{"compound": "IrCo₄Ni₂", "space_group": "R3m, rhombohedral", "system": "(11-20) surface plane, 3.8 Å film", "method": "r²SCAN", "density of states within about 0.2 eV of the Fermi level [states/eV per atom]": 0.935, "spin polarisation near the Fermi level [%]": -60.47, "largest spin moment on one atom [μB]": 2.136}
{"compound": "SrNi₂Ga₂", "system": "(001)-cut slab, about 9 Å thick (on the ordered crystal's own axes), with Pt for the outermost Ni", "method": "r²SCAN", "density of states within about 0.2 eV of the Fermi level [states/eV per atom]": 0.511}
{"compound": "NbB₄", "space_group": "P6₃/mmc, hexagonal", "method": "SCAN", "density of states within about 0.2 eV of the Fermi level [states/eV per atom]": 0.264}
{"compound": "L21 Co₂FeAl", "system": "-1.2% uniaxial strain along [001]", "method": "HSE", "density of states within about 0.2 eV of the Fermi level [states/eV per atom]": 0.341, "spin polarisation near the Fermi level [%]": -17.39, "largest spin moment on one atom [μB]": 3.169, "energy relative to the unstrained cell [meV/atom]": 0.725, "uniaxial stress, positive in tension [GPa]": -2.393, "measured": "CoFe0.5Al0.5 (Pm-3m): ordered moment = 2.68 μB (film, 10 nm, for Fe, 300 K, XMCD sum rules)"}
{"compound": "Y₃Sc₇", "space_group": "C2/m, monoclinic", "system": "(010) surface plane, 7.0 Å film", "method": "DFT-LDA", "density of states within about 0.2 eV of the Fermi level [states/eV per atom]": 2.471}
{"compound": "CaRh₂S₆", "space_group": "P-31m, trigonal", "method": "r2SCAN-L", "remark": "doubtful: the average over energy may be far from the value at the Fermi level itself, and can even change the other way", "density of states within about 0.2 eV of the Fermi level [states/eV per atom]": 0.462}
{"compound": "Pt2NiCuAl2", "space_group": "R3m", "method": "rMS-RPBEl", "density of states within about 0.2 eV of the Fermi level [states/eV per atom]": 0.528}
{"compound": "YNiGe", "space_group": "P4/nmm, tetragonal", "method": "r²SCAN", "density of states within about 0.2 eV of the Fermi level [states/eV per atom]": 0.842, "Drude plasma energy (mean over directions) [eV]": 3.105, "Drude plasma energy (in the basal plane) [eV]": 3.369, "resistivity times mean free path, ρλ (mean over directions) [10⁻¹⁶ Ω m²]": 15.47, "resistivity times mean free path, ρλ (in the basal plane) [10⁻¹⁶ Ω m²]": 12.64, "resistivity times mean free path, ρλ (along c) [10⁻¹⁶ Ω m²]": 28.01}